[r2SCAN meta-GGA] AlPtTa (F-43m): volume per atom = 18.3 Å3/atom
[r2SCAN meta-GGA] HfRuSn (F-43m): volume per atom = 21.0 Å3/atom
[PET-OMat-S (machine-learned potential)] HfSe2 (Pca21): volume per atom = 23.2 Å3/atom
[PET-MAD-S 1.6 (machine-learned potential)] Mg2Pb2Sr (I4/mmm): volume per atom = 30.9 Å3/atom
[PET-OMat-S (machine-learned potential)] Co2IrPtZr8 (P422), SL with (m, n) = (1, 1): volume per atom = 19.5 Å3/atom
[DFT (PBEsol)] Ba2Sn3O8 (C2/m), +1.5% biaxial strain in the (001) plane: volume per atom = 16.3 Å3/atom
[r2SCAN meta-GGA] AuNbPt (Cmcm): volume per atom = 16.7 Å3/atom
[r2SCAN meta-GGA] Ag2Au6Sb (C2/m): volume per atom = 18.7 Å3/atom
[r2SCAN+rVV10] BiMgZr (P4/nmm): volume per atom = 23.7 Å3/atom
[r2SCAN+U] AgF6Mn (P-1): volume per atom = 12.7 Å3/atom
[r2SCAN meta-GGA] Au3Ba3Zn8 (C2/m): volume per atom = 22.9 Å3/atom
[DFT-LDA] delafossite AgAlO2 (R-3m), (0001) biaxial strain, ε = +1%: volume per atom = 10.8 Å3/atom [experiment: unstrained AgAlO2 (P63/mmc): volume 11.09 Å³/atom (diffraction)]